| Formula | Symmetry | Theory | Volume per atom [Å³ per atom] | measured |
|---|---|---|---|---|
| IrTiO4 | P-421m, No. 113 | SevenNet-l3i5 (machine-learned potential) | 11 | - |
| NpSrRa2O6 | P21/c, No. 14 | r2SCAN+U | 18 | - |
| Sr3Ag2Al7 | R-3m | DFT-r2SCAN | 22 | - |
| WTi2O7 | C2/m, No. 12 | r2SCAN+U | 13 | - |
| Ga2AgNaS4 | I-4, No. 82 | PBEsol+D3 | 21 | - |
| Bi2SnAu | P4/nmm, No. 129 | r2SCAN+rVV10 | 29 | - |
| Pt2SrO4 | I41/a, No. 88 | DFT-r2SCAN | 13 | - |
| AcIn2NaBr6 | R3, No. 146 | r2SCAN+rVV10 | 37 | - |
| CePt5 | P6/mmm | DFT-r2SCAN | 18 | volume 18.19 Å³/atom (diffraction) |
| VTi3C2P2 | P3m1, No. 156 | DFT-PBEsol | 12 | - |
| TeS2 | Pbcn | r2SCAN+rVV10 | 29 | - |
| AlMoMn | P4/nmm, No. 129 | DFT-PBEsol | 13 | - |